formula; space group; case; theory; remark; result; expt.
ordered Nb5Sn1.5Ge1.5; Fmm2; -; r²SCAN; -; N(EF) including spin-orbit coupling 0.49 per eV per atom; -
ordered Ta0.5Nb1.5C; Pmn2_1; (100) slab, 7.7 Å thick film; r²SCAN; -; N(E) within ~0.2 eV of EF 0.608 states/eV per atom; -
SrNi6Si4; P-6m2; -; r²SCAN; -; "Drude plasma energy ħΩ_p 3.34 eV; root-mean-square Fermi velocity 3.43 ×10⁵ m/s; resistivity–mean free path product (ρλ) 16.3 ×10⁻¹⁶ Ω m²; minimum unscreened plasma frequency 2.65 eV; maximum Drude plasma frequency 4.41 eV; ρλ product along the best axis 9.88 ×10⁻¹⁶ Ω m²"; -
Fe5Si3; P63/mcm; -; r²SCAN; -; "logarithmic derivative of the magnetic moment with respect to volume 1.15; bulk modulus −V(∂P/∂V) 182 GPa"; bulk modulus = 172 GPa (Synchrotron XRD to 96 GPa)
clinopyroxene NaGe2VO6; -; at T = 300 K; r2SCAN+U; -; "ω at 50% κph accumulation 72 cm⁻¹; ω at 90% κph accumulation 209 cm⁻¹"; -
Sc2AuZn; Pmmn; -; r²SCAN; -; average imaginary part of the interband relative permittivity (800–2500 nm) 35; -
FeCo3Ni3; R3m; -; r²SCAN; -; "shear modulus μ 96 GPa; Young's modulus E 249 GPa"; -
Ba2AlBiO6; Fm-3m; -; MACE-MPA-0 (machine-learned potential); -; bulk modulus K 122 GPa; -
Ge2SiF8; C2/m; -; r2SCAN+rVV10 shifted to the HSE06 gap; -; "direct absorption edge (α = 1 μm⁻¹) 6.22 eV; computed absorption onset relative to the band gap 0.10 eV; direct absorption edge (α = 10 μm⁻¹) 6.61 eV; α_direct at λ = 589 nm 0.00 per μm; limiting efficiency of a 0.5-micrometre-thick solar cell based on the direct absorption spectrum 0.0 %"; -
MgCoF6; P-31c; -; r2SCAN+U; -; ab-plane effective electron mass 32 m₀; -
Ba2Sr3Sb3; P6_3/mcm; -; HSE06; -; computed band gap Eg 0.00 eV; -
La2Pt; Pnma; (112) slab; r²SCAN; -; work function φ 2.98 eV; -
Ba2CaBi2; Cmc21; -; r2SCAN+rVV10 and r2SCAN; -; "Frohlich constant for electrons 1.02; Eb (electron polaron) 14 meV; electron polaron mass 0.43 m₀; average LO phonon energy 14 meV"; -
SbSe2; C2/m; -; r2SCAN + spin-orbit coupling; The undoped crystal's own electrons and holes change the coefficient by 10 μV/K or more up to 10¹⁹ per cm³ at 900 K, and the second set's often at heavier doping and lower temperature too. Those values hang on the gap, and on giving electrons and holes the same relaxation time. r2SCAN usually makes a gap too narrow. HSE06 gives these bands a gap of 1.14 eV; "intrinsic conductivity normalised by the relaxation time τ at 600 K 0.0028 ×10¹⁸ per Ω m s; intrinsic conductivity normalised by the relaxation time τ at 900 K 0.083 ×10¹⁸ per Ω m s"; -
Ti5Al11; P4mm; -; r²SCAN; -; product of resistivity and electron mean free path along the least favourable axis 69.2 ×10⁻¹⁶ Ω m²; -
Ti3Ir4In; P4/mmm; -; r²SCAN; -; "shear modulus μ 99.7 GPa; Young's modulus E 262 GPa; lateral contraction ratio ν 0.31; mass density 13.9 g/cm^3; bulk modulus −V(∂P/∂V) 234 GPa; universal elastic anisotropy index 0.47"; -